Computed values

FeO5Rb3 (I4/mcm), pH: 14 | a Pourbaix diagram (r2SCAN, with tabulated energies of ions and oxides) | thermodynamic driving force for aqueous decomposition at pH 14 and a potential of 1.23 V: 0.34 eV per atom | fraction of non-O, non-H atoms dissolved or released as gas at pH 14 and 1.23 V: 75 % | volume of oxygen-bearing solid decomposition products relative to the original volume at 1.23 V and pH 14: 0.1